According to r²SCAN, Mg14MnSb (P-6m2) has an energy above hull (E_hull) of 69 meV/atom, an atomisation energy per atom of 1.87 eV/atom, a DOS at the Fermi level of 0.40 per eV per atom, an unrenormalised electronic heat capacity coefficient of 15.0 mJ/(mol K²), a crystallographic density Dx of 2.44 g/cc and a formation energy per atom including spin-orbit coupling of -0.013 eV/atom. At the r²SCAN level, Ti2NiRu (P4/mmm) shows an energy above hull (E_hull) of 54 meV/atom, an atomisation energy per atom of 5.64 eV/atom, a DOS at the Fermi level of 0.55 per eV per atom, an unrenormalised electronic heat capacity coefficient of 5.24 mJ/(mol K²) and a crystallographic density Dx of 7.59 g/cc. At the r²SCAN+rVV10 level, Ga2SnBi2 (P4/mbm) shows an energy above hull (E_hull) of 206 meV/atom, an atomisation energy per atom of 2.72 eV/atom, a DOS at the Fermi level of 0.48 per eV per atom, an unrenormalised electronic heat capacity coefficient of 5.70 mJ/(mol K²), a crystallographic density Dx of 8.42 g/cc and a formation energy per atom including spin-orbit coupling of 0.223 eV/atom. At the r²SCAN level, ordered Mg0.5Zn0.5Zr3 (Pm-3) shows an energy above hull (E_hull) of 90 meV/atom, an atomisation energy per atom of 4.66 eV/atom, a DOS at the Fermi level of 1.07 per eV per atom, an unrenormalised electronic heat capacity coefficient of 10.08 mJ/(mol K²) and a crystallographic density Dx of 6.12 g/cc. According to r²SCAN, Sc5Zr5Ge6 (Amm2) has an energy above hull (E_hull) of 14 meV/atom, an atomisation energy per atom of 5.37 eV/atom, a DOS at the Fermi level of 0.39 per eV per atom, an unrenormalised electronic heat capacity coefficient of 14.6 mJ/(mol K²) and a crystallographic density Dx of 5.88 g/cc. According to r²SCAN, ordered Ba0.5Sr0.5Al2 (F-43m) has an energy above hull (E_hull) of 51 meV/atom, an atomisation energy per atom of 3.28 eV/atom, a DOS at the Fermi level of 0.48 per eV per atom, an unrenormalised electronic heat capacity coefficient of 3.42 mJ/(mol K²) and a crystallographic density Dx of 3.75 g/cc. Experimentally, ZrN (Fm-3m) has a cohesive energy of 7.25 eV per atom (NaCl type), a Sommerfeld coefficient of 2.66 mJ/(mol K²) (nearly stoichiometric composition) and a density of 7.32 g/cm³ (cubic, 293 K). According to r²SCAN, rock-salt ZrN (Fm-3m) has an energy above hull (E_hull) of 16 meV/atom, an atomisation energy per atom of 7.18 eV/atom, a DOS at the Fermi level of 0.32 per eV per atom, an unrenormalised electronic heat capacity coefficient of 1.54 mJ/(mol K²) and a crystallographic density Dx of 7.25 g/cc. At the r²SCAN level, Hf4NiGa (I422) shows an energy above hull (E_hull) of 54 meV/atom, an atomisation energy per atom of 5.84 eV/atom, a DOS at the Fermi level of 0.99 per eV per atom, an unrenormalised electronic heat capacity coefficient of 13.98 mJ/(mol K²), a crystallographic density Dx of 12.49 g/cc and a formation energy per atom including spin-orbit coupling of -0.352 eV/atom. According to r²SCAN+rVV10, K2Cd3SnP4 (Cm) has an energy above hull (E_hull) of 0.0 meV/atom, an atomisation energy per atom of 2.71 eV/atom, a DOS at the Fermi level of 0.03 per eV per atom, an unrenormalised electronic heat capacity coefficient of 0.7 mJ/(mol K²), a crystallographic density Dx of 4.28 g/cc and a formation energy per atom including spin-orbit coupling of -0.364 eV/atom. Measurements on CeIrAl4Si2 (P4/mmm) find a Sommerfeld coefficient of 50 mJ/(mol K²) (down to 0.1 K, from the heat capacity). At the r²SCAN level, CeIrAl4Si2 (P4/mmm) shows an energy above hull (E_hull) of 0.0 meV/atom, an atomisation energy per atom of 5.05 eV/atom, a DOS at the Fermi level of 0.31 per eV per atom, an unrenormalised electronic heat capacity coefficient of 5.84 mJ/(mol K²), a crystallographic density Dx of 5.73 g/cc and a formation energy per atom including spin-orbit coupling of -0.696 eV/atom. At the r²SCAN level, Sr3Ge5 (Cmcm) shows an energy above hull (E_hull) of 35 meV/atom, an atomisation energy per atom of 3.67 eV/atom, a DOS at the Fermi level of 0.41 per eV per atom, an unrenormalised electronic heat capacity coefficient of 7.76 mJ/(mol K²) and a crystallographic density Dx of 5.05 g/cc. At the r²SCAN level, Y5PdS4 (C2/m) shows an energy above hull (E_hull) of 22 meV/atom, an atomisation energy per atom of 5.62 eV/atom, a DOS at the Fermi level of 0.45 per eV per atom, an unrenormalised electronic heat capacity coefficient of 10.5 mJ/(mol K²) and a crystallographic density Dx of 5.16 g/cc.